Calculated properties

Calculations on La2MgSi2Te2 (P-3m1, no. 164) with phonons alone in PBEsol, at 300 K yield a 300 K mean free path of conduction electrons of 9.5 nm.
Calculations on elpasolite Cs2F6LuNa with r2SCAN+rVV10 yield an enthalpy of formation of -3.64 eV per atom.
With QSGW, we obtain for BeK4O4Zn (I222, no. 23) a calculated bandgap of 6.92 eV.
Calculations on CSnTi2 MAX phase with GGA-PBEsol yield a V/N of 14.5 Å³/atom.
Calculations on a sheet of GeBi2Te4 (R-3m) (1 layer) with LDA yield an energy of cleavage of 0.36 J/m^2.
Calculations on As2RbSbZn4 (P4/nmm, no. 129) with r²SCAN yield a theoretical density of 5.34 g/cm3, an E_hull (compound itself excluded from the hull) of 11 meV per atom and an E_coh of 2.19 eV per atom.
Calculations on CSiSn2 (P-4m2, no. 115) with PET-OMAD-S (machine-learned potential) yield an enthalpy of formation of 0.62 eV per atom.
With GGA-PBE, we obtain for Ba3PbSe4 (Pm-3m, no. 221) a one-third of the trace of the high-frequency dielectric tensor of 7.545, a polarization-averaged long-wavelength refractive index of 2.747 and an optical anisotropy Δn (n_e − n_o) of 0.000.
With PBE+D4, we obtain for rock-salt CaS (Fm-3m, no. 225) (-1% axial strain in the [001] direction) a V/N of 22.5 Å³/atom. Experiment gives unstrained CaS (Fm-3m) a volume of 23.03 Å³/atom (diffraction).
With PET-OMat-S (machine-learned potential), we obtain for Ga3LaRh (I4mm, no. 107) a C44 of 27.94 GPa, a VRH Poisson's ratio of 0.364, a longitudinal sound velocity v_l (polycrystalline) of 3.833 km/s, an aggregate shear-wave velocity V_S of 1.773 km/s and a θ_D^el of 218.2 K.
Calculations on LuAu2 (I4/mmm) (on the lattice of ScAu2) with GGA-PBEsol yield a B_0 of 185 GPa.
Calculations on N3NaZr2 (P-3m1, no. 164) with r²SCAN yield a theoretical density of 5.30 g/cm3 and an E_coh of 6.07 eV per atom.
Calculations on Al9Mn8Si7 (P4mm, no. 99) with r²SCAN (remark: the magnetic order is undecided) yield a highest magnetic moment on any atom of 2.83 μB, a saturation magnetisation μ_0M_s of 0.09 T, a Fermi-level spin polarization magnitude of 44 % and an energetic preference for ferromagnetism over the lowest-lying alternative ordering of 0.0 meV per magnetic atom.
Calculations on KBa2CuO3 (P4/mmm) (no spin) with r²SCAN yield a V/N of 20.3 Å³/atom.
With GGA-PBE, we obtain for GdNi3 (R-3m, no. 166) a highest magnetic moment on any atom of 6.97 μB, a saturation magnetisation μ_0M_s of 1.35 T, a Fermi-level spin polarization magnitude of 43 % and an energetic preference for ferromagnetism over the lowest-lying alternative ordering of 5 meV per magnetic atom. Experiment gives it a saturation moment per atom of 1.637 μB.
With revTPSS, we obtain for a sheet of MoTe4Br an IP of 5.06 eV.
Calculations on epsilon-NTi2 ((001) in-plane biaxial strain of +2.4%) with GGA-PBEsol yield an intrinsic resistivity at 300 K of 25.9 micro-ohm cm.
With GGA-PBEsol, we obtain for diaspore (AlHO2) (Pnma, no. 62) an ε_s of 9.0.
Calculations on AlCl6NaRb2 (Fm-3m, no. 225) with GGA-PBEsol yield a theoretical density of 2.83 g/cm3.
With GGA-PBEsol, we obtain for zinc-blende GaP (F-43m, no. 216) ((001) in-plane biaxial strain of -1.2%) an electron band mass of 0.31 mₑ. In experiments on unstrained GaP (zincblende, F-43m), the electron mass is 0.35 m_e (X minimum).
Calculations on InNbO4 (Cmmm, no. 65) ((001) in-plane biaxial strain of +2%) with LDA yield a harmonic mean of the directional hole effective masses of 1.962 mₑ, an energy relative to the unstrained structure of 9.823 meV per atom and an avg. in-plane stress (+ = tension) of 6.260 GPa.
Calculations on O6Se2Ti (P3, no. 143) with HSE06 yield a calculated minimum direct energy gap of 4.30 eV.
With r²SCAN, we obtain for Br3NaNb2O4 (Cmm2, no. 35) an enthalpy of formation of -2.19 eV per atom.
Calculations on Nb2Se (C2/m, no. 12) with r²SCAN yield a V/N of 18.8 Å³/atom. Experiment gives Nb2Se (C2/m) a volume of 18.51 Å³/atom (diffraction).
With r2SCAN+U, we obtain for Cs2RbCeI6 (I4/m) a calculated bandgap of 2.11 eV.
With r2SCAN+rVV10, we obtain for HgKSb (P63/mmc, no. 194) an enthalpy of formation of -0.45 eV per atom.
With MACE-MPA-0 (machine-learned potential), we obtain for CdHg2Se3 (Imm2, no. 44) a lowest optical-branch frequency at the BZ center (negative for an imaginary mode) of 24.24 cm-1.
With r2SCAN+U, we obtain for Mn7O24Pr8 (P-1, no. 2) (remark: 4f moments left out) a highest magnetic moment on any atom of 3.38 μB, a saturation magnetisation μ_0M_s of 0.63 T, a Fermi-level spin polarization magnitude of 100 % and an energetic preference for ferromagnetism over the lowest-lying alternative ordering of 35.3 meV per magnetic atom.
Calculations on a sheet of BeCl2 (P-3m1, no. 164) (3 monolayers) with PBE+D3(BJ) yield an energy of cleavage of 0.23 J/m^2.
Calculations on BaPb2Sb (P4/mmm, no. 123) with r2SCAN+rVV10 yield a total magnetic moment per atom of 0.00 μB/atom.
With GGA-PBEsol, we obtain for hexagonal LiO (P63/mmc) (at 1.5 GPa) (remark: without LO-TO splitting) an ω_max(Γ) of 831 cm-1. Experimentally, LiO (P63/mmc) at ambient pressure has a highest zone-centre phonon of 790 cm⁻¹ (powder, Raman).
Calculations on α-quartz SiO2 (P3121) with PET-OMat-S (machine-learned potential) yield a V/N of 13.3 Å³/atom. When SiO2 (P3121) is measured, the volume is 12.54 Å³/atom (diffraction).